Simulation summary

According to hybrid DFT (HSE06), a randomly substituted solid solution of Pb$_{0.257}$Sr$_{0.743}$Te in Fm-3m, cubic has a calculated band gap with SOC of 2.56 eV and a calculated band gap bowing parameter of 1.80 eV.
According to DFT (r2SCAN), ScPt$_2$Sn in Pmmn, orthorhombic has a calculated band gap with SOC of 0.00 eV.
According to DFT (r2SCAN), ZrAu$_6$Al in C2/m, monoclinic has a calculated band gap with SOC of 0.00 eV.
At the DFT (r2SCAN) level, Pt$_4$ZnAl$_3$ in I4/mmm, tetragonal shows a calculated band gap with SOC of 0.00 eV.
According to hybrid DFT (HSE06), Ca$_2$AgSb$_2$ in C2/m, monoclinic has a calculated band gap with SOC of 0.00 eV.
According to DFT (r2SCAN), TaPd9Sb2 in P4/mmm has a calculated band gap with SOC of 0.00 eV.
According to DFT (r2SCAN), Ag$_4$Au$_5$ in I4/mmm, tetragonal has a calculated band gap with SOC of 0.00 eV.
At the DFT (r2SCAN) level, Ti$_4$VBi$_2$ in I4/mcm, tetragonal shows a calculated band gap with SOC of 0.00 eV.
According to DFT (r2SCAN), Zr$_6$IrN$_4$ in Cmcm, orthorhombic has a calculated band gap with SOC of 0.00 eV.
In experiments on Ca4Bi6O13 (Amm2), the band gap is 2.82 eV (powder, diffuse reflectance). At the DFT (r2SCAN) level, Ca$_4$Bi$_6$O$_{13}$ in Amm2, orthorhombic shows a calculated band gap with SOC of 2.15 eV.
According to DFT (r2SCAN), Zr$_2$Ti$_2$BiAs in I4mm, tetragonal has a calculated band gap with SOC of 0.00 eV.
According to hybrid DFT (HSE06), MgAuP in P3m1, trigonal has a calculated band gap with SOC of 0.00 eV.
At the r2SCAN+rVV10 level, Tl$_4$SmY$_3$S$_8$ in R-3m, rhombohedral (remark: 4f levels left out) shows a calculated band gap with SOC of 1.59 eV.
According to hybrid DFT (HSE06), a randomly substituted solid solution of Sr$_{0.917}$Ca$_{0.083}$Ta$_2$O$_6$ in Pnma, orthorhombic has a calculated band gap with SOC of 4.85 eV and a calculated band gap bowing parameter of 0.05 eV.
At the DFT (r2SCAN) level, Pd$_8$Bi$_2$As in C2/m, monoclinic shows a calculated band gap with SOC of 0.00 eV.
According to hybrid DFT (HSE06), a randomly substituted solid solution of CdGe(As$_{0.625}$P$_{0.375}$)$_2$ in I-42d, tetragonal has a calculated band gap with SOC of 0.91 eV and a calculated band gap bowing parameter of 0.16 eV.